First-principles data

compound & space group & system & functional & remark & top zone-centre optical mode [cm-1] & measured \\
\hline
cubic zirconium carbide & - & +3% biaxial strain in the (001) plane, other dimensions held & LDA & without LO-TO splitting & 455 & unstrained ZrC (Fm-3m): zone-centre TO phonon 13 THz (zone-centre optical mode, TO and LO not distinguished) \\
CdZnSSe & R3m & - & PET-OMAD-S (machine-learned potential) & without LO-TO splitting & 276 & - \\
zincblende GeSi & - & -2.4% biaxial strain in the (001) plane, other dimensions held & LDA & without LO-TO splitting & 439 & Si0.5Ge0.5 (diamond-type random alloy, Fd-3m): highest zone-centre phonon 490 cm⁻¹ (film, 300 K, Raman scattering) \\
ZrWC2 & P-6m2 & - & GGA-PBEsol & without LO-TO splitting & 744 & - \\